Calculated properties

crystal; space group; case; method; remark; result; measured
BaFeSeO6; P312; on the lattice of BaFeTeO6; TASK; doubtful; net moment 0.44 μB per atom; -
kesterite Ag2ZnGeS4; -; vanadium incorporated on the Zn sublattice; HSE06; -; "transition level above valence band (+1/0) 1.36 eV; transition level below conduction band (+1/0) 0.79 eV"; -
Fm-3m TiN(100) on Fm-3m NaH(100); -; -; r²SCAN+rVV10 with HSE06 band edges; this method failed a lab check: a barrier's change between two metals on one substrate; "electron barrier 1.28 eV; hole barrier 3.62 eV"; -
As1 P3 Sr6; P21/c; -; r²SCAN+rVV10; -; "theoretical least direct gap slope with log volume -1.87 eV; hydrostatic bulk modulus 31.2 GPa"; -
Al6 Ti1 V1; P4/mmm; -; r2SCAN; -; "colour CIELAB (L*) 79; colour CIELAB (a*) -4; colour CIELAB (b*) 1; colour CIELAB (C*) 4"; -
As1 Sb3 Sn2 Zn2; C2; -; r²SCAN+rVV10; -; "elastic constant (C11) 90.8 GPa; elastic constant (C12) 39.9 GPa; elastic constant (C13) 28.8 GPa; elastic constant (C22) 78.5 GPa; elastic constant (C23) 41.0 GPa; elastic constant (C33) 89.7 GPa"; -
O2 S1 Th2; P-3m1; -; r2SCAN; -; bulk modulus 127 GPa; -
Ta2MoN3; R32; +1% uniaxial strain along [0001]; PBEsol; -; theoretical band gap 0.00 eV; -
LaRuSn; Pnma; -; r2SCAN; -; "reflectance (450 nm) 50 %; reflectance (550 nm) 47 %; reflectance (633 nm) 47 %; reflectance (650 nm) 47 %"; -
Fe3 Rh1; Immm; -; r2SCAN; -; "absorption of a small sphere in water (400 to 700 nm) 13 μm²/μm³; absorption of a small sphere in water (700 to 1350 nm) 5.1 μm²/μm³"; -
C8H8Br2; P21/c; -; r²SCAN+rVV10; -; "elastic constant (C44) 15.8 GPa; elastic constant (C55) 6.6 GPa; elastic constant (C66) 8.8 GPa; elastic constant (C15) 2.7 GPa; elastic constant (C25) -2.0 GPa; elastic constant (C35) -1.2 GPa"; -
Al1 As3 Cs1 H5 O12; Cc; -; r²SCAN shifted to the HSE06 gap; -; "refractive index at 589 nm (along b) 1.65; refractive index at 589 nm (at 42° from c) 1.66; refractive index at 589 nm (at 45° from a) 1.67"; -
Co4 Cu1 Nb1; F-43m; -; SOGGA; -; energy of formation -0.07 eV per atom; -
rock salt MgTe; -; under uniaxial strain of -0.5% in the [001] direction; r2SCAN; -; median energy of the optical transitions 4.901 eV; -
Hg3PaS2Cl6; C2/m; -; r²SCAN+rVV10; -; "plasma frequency 0.68 eV; rms Fermi velocity 1.28 ×10⁵ m/s; resistivity times mean free path 263 ×10⁻¹⁶ Ω m²; lowest plasma frequency 0.54 eV; highest plasma frequency 0.83 eV; resistivity times mean free path along best axis 169 ×10⁻¹⁶ Ω m²"; -
Hg3VS2F6; C2/m; at 300 K; r²SCAN+U+rVV10; -; "lattice thermal conductivity (a) 0.98 W/(m K); lattice thermal conductivity (b) 1.4 W/(m K); lattice thermal conductivity (c) 0.81 W/(m K)"; -
I1 La1 Pt1; P-3m1; -; HSE06; -; theoretical least direct gap 1.53 eV; -
amorphous Al57Bi43 oxide; -; -; r²SCAN+rVV10; a learned potential made the glass; density 6.14 g/cm³; -
Ti6GaAl5; P2/m; -; r2SCAN; -; "field gradient Vzz (Ga) -6.91 ×10²¹ V/m²; field gradient's asymmetry (Ga) 0.03; quadrupole coupling size (Ga) 28.6 MHz; highest NQR line (Ga) 14.3 MHz"; -
Cl3 K1 Ti1; P1; -; r²SCAN+U+rVV10; -; "elastic constant (C11) 38.9 GPa; elastic constant (C12) 10.3 GPa; elastic constant (C13) 10.2 GPa; elastic constant (C22) 25.9 GPa; elastic constant (C23) 11.3 GPa; elastic constant (C33) 24.5 GPa"; -
cubic SrSnO3; Pm-3m; (110) surface; r²SCAN+rVV10; -; surface energy 1.60 J/m²; -
Ge4 S3 Se1; Pm; positive charge carriers (holes); HSE06 + spin-orbit coupling; -; highest power factor over relaxation time (with a coefficient of at least 100 microvolt per K, 300 K) 14 ×10¹⁰ W/(m K² s); -
gamma-BaP2O6; -; neutral Ba-site vacancy (V_Ba), Ba-rich growth conditions; r2SCAN; -; "unrelaxed formation energy 13.41 eV; change of net moment 2 μB"; -
Cr2 N1; P21/c; -; r2SCAN; -; volume 10.5 Å³ per atom; Cr2 N1 (P-31m): volume 9.97 Å³/atom (diffraction)
BaHf0.25Ti0.75O3/LaScO3 on LaScO3(001); -; -; a dielectric-dependent hybrid + spin-orbit coupling; -; "hole barrier from the first layer into the second 0.190 eV; theoretical first layer's gap 3.395 eV; theoretical second layer's gap 6.168 eV"; -
orthorhombic CsPbBr3 (010)/monoclinic Al2O3 (100); -; -; r²SCAN+rVV10 with HSE06 band edges; -; valence offset (film less substrate) 2.68 eV; -
NbCr2/Ge (100) interface; -; -; r2SCAN; -; interface energy 0.69 J/m²; -
Co2 F8 K1 Sc1; C2/m; -; r²SCAN+U shifted to the HSE06 gap; -; "refractive index at long wavelengths 1.47; electronic permittivity 2.16; refractive index at 589 nm 1.48; birefringence at long wavelengths 0.020; birefringence at 589 nm 0.021; Abbe number 66"; -
C11H13FO4; C2; -; r²SCAN+rVV10; -; "electrons per atom (filled shells, C 2p) 2.7; band centre from the valence band top (filled shells, C 2p) -4.93 eV; electrons per atom (filled shells, H 1s) 0.6; band centre from the valence band top (filled shells, H 1s) -5.68 eV; electrons per atom (filled shells, O 2p) 4.7; band centre from the valence band top (filled shells, O 2p) -4.05 eV"; -
Na2 P1 S4 Sc1; P2/m; -; MACE-MPA-0 (machine-learned potential); -; lowest optical phonon at the zone centre (negative if imaginary) -206.6 cm⁻¹; -
Ga1 Ir2 Zr1; I4/mmm; -; r2SCAN; -; "absorption of a small sphere in water (400 to 700 nm) 10 μm²/μm³; absorption of a small sphere in water (700 to 1350 nm) 2.5 μm²/μm³"; -
Y2ZrN3; P-3m1; at 16 GPa; PBEsol; -; lowest optical phonon at the zone centre (negative if imaginary) 155.9 cm⁻¹; -